Simulation summary

SCAN run on Hf5BN4 (I4/m) finished: density of electronic states g(E) within roughly 0.4 eV on either side of the Fermi level = 0.238 states/eV per atom
r2SCAN run on rhombohedral LaMgAu4Zn2 (#166) finished: B_0 = 92 GPa
r2SCAN run on Ba4CaCu2O6(CO3) (Amm2) finished: B/G = 2.30, speed of sound (longitudinal) = 4.92 km s⁻¹, speed of sound (transverse waves) = 2.58 km s⁻¹, average acoustic velocity = 2.89 km s⁻¹, Θ_D = 341 K, minimum lattice thermal conductivity = 0.88 W/mK
r2SCAN+D3(BJ)-ATM run on 2H-copper aluminum oxide, -1.2% biaxial strain in the (11-20) plane finished: frequency of the lowest Γ-point optical mode (negative values denote imaginary frequencies) = 68.57 cm⁻¹, ⟨ε_∞⟩ = 5.284, polarization-averaged long-wavelength refractive index = 2.299 [expt.: unstrained CuAlO2 (R-3m): electronic permittivity 3.6 (single crystal, along c, refractive index from interference fringes)]
rVV10 run on triclinic C5H9NSe3S (#1) finished: Voigt–Reuss–Hill shear modulus = 5.16 GPa, Hill Young's modulus E_H = 13.57 GPa, ν_VRH = 0.315
PBEsol run on tetragonal LaSc3N4 (#123) finished: ρ = 5.220 g/cm³, mean nearest-neighbour (NN) spacing = 2.203 Å, a-axis length = 3.331 Å, unit-cell edge length c = 9.456 Å, mean distance between the lanthanum site and the 6 closest atoms = 2.425 Å
PBEsol run on trigonal AuGeSb (#156), on the lattice of AuGeAs finished: density of electronic states g(E) within roughly 0.2 eV on either side of the Fermi level = 0.368 states/eV per atom, mean carrier speed at the Fermi energy = 12.23 10⁵ m/s
r2SCAN run on monoclinic Ba2Mg3Ga2 (#12) finished: mean interband ε″ (800–2500 nm) = 23
HSE06 run on AsPoBr (P3m1) finished: computed energy band gap = 0.50 eV
r2SCAN with HSE06 band edges run on crystalline MoTaN2/Al2O3, interfacial oxygen 2 nm⁻² (remark: a learned potential made the glass; doubtful) finished: Schottky barrier to the valence band = 4.11 eV
PBEsol run on rhombohedral Ba2AgN (#160) finished: effective mass of electrons = 0.25 m0
r2SCAN+rVV10 run on Pt2Ge3 (001) (Pnma) on an As (0001) (R-3m) substrate finished: work of interfacial separation = 0.83 J/m², shortest interatomic distance across the interface = 2.46 Å, contact potential difference (CPD) = 0.30 eV
r2SCAN run on Ti2TaC2N (P-3m1), dilute Cu solute finished: ΔH_sol(Cu) = 2.66 eV, ΔH_sol(Cu) at saturation = 2.66 eV, Cu impurity relaxation volume Ω_rel = 9.1 Å^3, heat of solution at saturation minus that from the element = 0.00 eV
r2SCAN+U+rVV10 run on CoAl2Cl8 (C2/c) finished: B_0 = 13 GPa
r2SCAN run on E-phase Mg3Cr2Al18, (110) slab, terminated by a half layer of MgCr over 2 Al finished: isotropic part of the surface stress tensor (positive for tension) = 2.0 N/m
r2SCAN+rVV10 with HSE06 band edges run on cubic ordered In0.25Al0.75Sb (#215), substitutional tin impurity at the indium site (Sn_In), in the growth that favours it most (remark: further charges may be stable) finished: E_form at the VBM (q = +1) = -0.42 eV, E_form at the VBM (q = 0) = 1.04 eV, E_form at the VBM (q = -1) = 2.49 eV
PBEsol+SOC run on rhombohedral La2PdZnO6 (#148) finished: effective mass of electrons = 1.83 m0
r2SCAN+rVV10 run on LaS (100) (Fm-3m) on a Bi2Se3 (0001) (R-3m) substrate finished: shortest interatomic distance across the interface = 2.93 Å, dipole potential step across the interface = -2.73 eV
r2SCAN run on LaCu2ZnGa (I-4m2) finished: La 5d PDOS at E_F (states/eV/La atom) = 1.38, La 4f PDOS at E_F (states/eV/La atom) = 0.12, Cu 3d PDOS at E_F (states/eV/Cu atom) = 0.13, Zn 3d PDOS at E_F (states/eV/Zn atom) = 0.015, Ga 4s PDOS at E_F (states/eV/Ga atom) = 0.043, Ga 4p PDOS at E_F (states/eV/Ga atom) = 0.98
optB86b-vdW run on portlandite (calcium hydroxide) finished: computed minimum direct band gap = 4.31 eV
HSE06+D3(BJ) run on rhombohedral HgSb13Se7Te14 (#146) finished: computed largest energy gap near the Fermi level = 0.490 eV, computed E_gap (HOMO-LUMO) = 0.000 eV
r2SCAN with HSE06 band edges run on α-PbO2-type GeO2 (Pbcn), germanium-site terbium (remark: further charges may be stable) finished: 300 K emission peak width (FWHM) for capture of a CBM electron by the 0 charge state = 0.71 eV
HSE06 run on hexagonal PtNi7 (#187) (remark: doubtful) finished: average volume per atom = 12.4 Å³ per atom
HSE06 run on orthorhombic manganese dioxide (#58), at 4.5 GPa (remark: doubtful) finished: computed energy band gap = 1.13 eV [expt.: MnO2 (β, P42/mnm) at ambient pressure: band gap 0.26 eV]